AgBiCuO4 in Imma was studied in r²SCAN+U, where its volume equals 13.7 Å³/atom.

Within optB86b-vdW, Ca2La3N4 in C2/m is found to have a volume of 19.6 Å³/atom.

Within HSE06 hybrid DFT, CsPaO3 in Pm-3m is found to have a volume of 17.2 Å³/atom.

intermetallic TaVW₄ in P4/mmm was studied in GGA-PBEsol, where its volume equals 15.5 Å³/atom.

Within r2SCAN meta-GGA, ArCo₁₂Al₃₈ in Cm (spin-paired calculation) is found to have a volume of 14.2 Å³/atom.

Within PET-OMat-S (machine-learned potential), intermetallic TaWNiCu in Pmmm is found to have a volume of 14.2 Å³/atom.

Within MACE-MPA-0 (machine-learned potential), Al3S4 in Fd-3m is found to have a volume of 18.3 Å³/atom.

Within r²SCAN+U, Np(BF4)3 in P63/m is found to have a volume of 13.0 Å³/atom.

Within r2SCAN meta-GGA, the platinum zinc germanide PtZn₂Ge in P6₃/mmc (-1.5% biaxial strain parallel to (0001)) is found to have a volume of 15.5 Å³/atom.

Ba2CoWO6 in Fm-3m was studied in PBE+U, where its volume equals 13.8 Å³/atom. In the lab, it shows a volume of 13.30 Å³/atom (diffraction).

Within r2SCAN meta-GGA, intermetallic MgAuZn₄ in Cmcm is found to have a volume of 16.2 Å³/atom.

RuBr₂F in Immm was studied in r²SCAN+rVV10, where its volume equals 21.6 Å³/atom.